Computed values

Calculations on rhombohedral Al<sub>9</sub>Ni<sub>3</sub>Y (No. 155) with r2SCAN yield an absorption of a small sphere in water (400 to 700 nm) of 8.8 μm²/μm³ and an absorption of a small sphere in water (700 to 1350 nm) of 4.1 μm²/μm³.

Calculations on trigonal CrGa<sub>2</sub>Te<sub>4</sub> (No. 164) with r2SCAN+rVV10 yield a mean Bader charge (Ga) of 0.64 e, a mean Bader charge (Cr) of 0.96 e and a mean Bader charge (Te) of -0.56 e.

Calculations on rhombohedral Ga<sub>6</sub>AuAg<sub>2</sub>Ni<sub>3</sub>Pd<sub>3</sub> (No. 146) with PET-OMat-S (machine-learned potential) yield a lowest optical phonon at the zone centre (negative if imaginary) of 18.99 cm⁻¹.

With r2SCAN, we obtain for tetragonal AlAg<sub>6</sub> (No. 139) a states at the Fermi level of 0.27 per eV per atom.

With r2SCAN+rVV10 with HSE06 band edges, we obtain for interstitial H in CsAgO (I4/mmm) a unpaired electrons (charge +1) of 0.00, a unpaired electrons (charge 0) of 1 and a unpaired electrons (charge -1) of 0.00.

Calculations on SrLaAuTe2S (Cmcm) with r2SCAN+rVV10 yield a calculated band gap of 1.0 eV.

With r2SCAN, we obtain for hexagonal Zn<sub>3</sub>CoSc<sub>8</sub> (No. 186) a plasma frequency of 1.24 eV, a rms Fermi velocity of 1.17 ×10⁵ m/s, a resistivity times mean free path of 43.3 ×10⁻¹⁶ Ω m², a lowest plasma frequency of 1.22 eV, a highest plasma frequency of 1.27 eV and a resistivity times mean free path along best axis of 35.8 ×10⁻¹⁶ Ω m².

Calculations on trigonal Ga<sub>15</sub>TlS<sub>16</sub> (No. 156) with HSE06+D3 yield a calculated band gap with spin-orbit coupling of 2.11 eV, a density of 4.32 g/cm³ and an energy above competing phases of 38 meV/atom.

With r2SCAN, we obtain for the (011) surface of CaZn2 (Imma) (ending in Ca over Zn) a tensile surface stress averaged over directions of 0.6 N/m.

Calculations on hexagonal Ti<sub>3</sub>Se<sub>4</sub>(10-10)/cubic BaNbO<sub>3</sub>(110) with r2SCAN+rVV10 yield a shortest distance across of 1.88 Å.

With r2SCAN + SOC, we obtain for monoclinic UZnPbO<sub>5</sub> (No. 15) a valence spin splitting of 0.00 meV, a valence spin splitting coefficient α of 0.00 eV Å, a conduction spin splitting of 0.00 meV and a conduction spin splitting coefficient α of 0.00 eV Å.

Calculations on orthorhombic Pt<sub>6</sub>Rh<sub>5</sub>V (No. 71) with r2SCAN yield a field gradient Vzz (V) of -0.35 ×10²¹ V/m², a field gradient's asymmetry (V) of 0.40, a quadrupole coupling size (V) of 0.443 MHz and a highest NQR line (V) of 0.093 MHz.

Calculations on Im-3m Ta(111) on C2221 BaNb2O6(021) with r2SCAN+rVV10 with HSE06 band edges (remark: this method failed a lab check: a barrier's change between two metals on one substrate) yield an electron barrier of 0.261 eV and a hole barrier of 4.08 eV.

Calculations on tetragonal Rh<sub>5</sub>Ru<sub>4</sub>V<sub>4</sub> (No. 87) with r2SCAN yield a mean Bader basin volume (V) of 9.4 Å³, a mean Bader basin volume (Ru) of 15.3 Å³ and a mean Bader basin volume (Rh) of 15.4 Å³.

Calculations on tetragonal PaDyO<sub>4</sub> (No. 123) with r2SCAN yield a density of 9.88 g/cm³ and an energy above competing phases of -166 meV/atom.

Calculations on Ba (Cmcm) with r2SCAN yield a lowest optical phonon at the zone centre (negative if imaginary) of 22.36 cm⁻¹.

Calculations on monoclinic NiCoY<sub>3</sub> (No. 12) with r2SCAN yield a shear modulus of 22.7 GPa, a Young's modulus of 60.0 GPa, a Poisson ratio of 0.32, a density of 5.58 g/cm³, a hydrostatic bulk modulus of 55.8 GPa and a universal anisotropy index of 0.62.

Experimentally, CF4 (C2/c) has a = 8.435, b = 4.32, c = 8.48 Å (diffraction, on the paper's own axes). With HSE06+D3, we obtain for alpha-CF<sub>4</sub> (remark: doubtful: two programs disagree under rVV10) a lattice constant a of 8.515 Å, a lattice constant b of 4.303 Å and a lattice constant c of 8.531 Å.

Calculations on tetragonal Ag<sub>2</sub>BaF<sub>8</sub> (No. 82) with r2SCAN yield an energy above hull of 0.0 meV/atom, a cohesive energy of 3.41 eV/atom and a density of 4.90 g/cm³.

With r2SCAN, we obtain for HgTi(AsO4)2 (C2/m) an electrons per atom (filled shells, As 4p) of 1.1, a band centre from the valence band top (filled shells, As 4p) of -4.83 eV, an electrons per atom (filled shells, O 2p) of 5.0 and a band centre from the valence band top (filled shells, O 2p) of -2.57 eV.

When Fe2CsSe3 (Cmcm) is measured, the Debye temperature is 164 K (single crystal, calorimetric, T^3 term of the low-temperature specific heat). Calculations on orthorhombic Fe<sub>2</sub>CsSe<sub>3</sub> (No. 63) with r2SCAN+rVV10 yield a highest phonon frequency of 316 cm-1, a mean phonon frequency of 147 cm-1, a Debye temperature of the mean phonon frequency of 282 K, a widest phonon gap of 0 cm-1, a zero point energy of 27.3 meV/atom and an isochoric specific heat at 298 K of 0.294 J/(g K).

With r2SCAN, we obtain for orthorhombic In<sub>5</sub>NbSc<sub>6</sub> (No. 65) an elastic constant (C11) of 148 GPa, an elastic constant (C12) of 23.0 GPa, an elastic constant (C13) of 70.3 GPa, an elastic constant (C22) of 150 GPa, an elastic constant (C23) of 64.6 GPa and an elastic constant (C33) of 98.1 GPa.

Calculations on orthorhombic NbTaAsN (No. 25) with PBEsol yield a lowest optical phonon at the zone centre (negative if imaginary) of 59.55 cm⁻¹.

Calculations on Fe2PoBr8 (C2/m) with r2SCAN+U+rVV10 yield a volume of 32 Å³ per atom.

Calculations on tetragonal CdAgNaGeSe<sub>4</sub> (No. 82) (uniaxial strain ∥ [100]: -0.5%) with GW (G₀W₀@HSE06) yield a calculated band gap of 2.2 eV.

Calculations on the (101) surface of tetragonal SnLaO (No. 129) (Sn termination above O) with r2SCAN yield an outer atoms move out from slab middle (Sn) of -0.58 Å.

With r2SCAN, we obtain for orthorhombic In<sub>4</sub>AuRhSr<sub>2</sub> (No. 38) a bulk modulus of 53 GPa.

Calculations on trigonal PtNi<sub>2</sub> (No. 164) with rMS-RPBEl yield a density of states within about 0.2 eV of the Fermi level of 1.141 states/eV per atom, a mean Fermi velocity of 3.290 10⁵ m/s, a spin polarisation near the Fermi level of -70.22 % and a largest spin moment on one atom of 0.829 μB.

Calculations on n-type carriers in monoclinic Y<sub>2</sub>Cl<sub>3</sub> (No. 12) with HSE06 + SOC yield a Seebeck coefficient at 600 K (doping 1e+18 per cm³) of -732 μV/K, a Seebeck coefficient at 600 K (doping 1e+19 per cm³) of -534 μV/K, a Seebeck coefficient at 600 K (doping 1e+20 per cm³) of -339 μV/K and a Seebeck coefficient at 600 K (doping 1e+21 per cm³) of -159 μV/K.

With r2SCAN, we obtain for monoclinic Ga<sub>3</sub>CuSc<sub>3</sub> (No. 12) an electrons per atom (filled shells, Sc 3d) of 1.7, a band centre from the Fermi level (filled shells, Sc 3d) of -1.59 eV, an electrons per atom (filled shells, Cu 3d) of 9.7, a band centre from the Fermi level (filled shells, Cu 3d) of -3.47 eV, an electrons per atom (filled shells, Ga 4s) of 1.2 and a band centre from the Fermi level (filled shells, Ga 4s) of -6.55 eV.

With r2SCAN+rVV10, we obtain for monoclinic TlGeBr<sub>2</sub>Cl (No. 8) an electron effective mass of 0.28 electron masses.

Measurements on Al2SiO5 (andalusite, Pnnm) at ambient pressure find a band gap of 9.2 eV (300 K, normal-incidence specular reflectance). Calculations on andalusite (Al<sub>2</sub>SiO<sub>5</sub>) (at p = 16 GPa) with mBEEF yield a calculated smallest direct gap of 6.182 eV.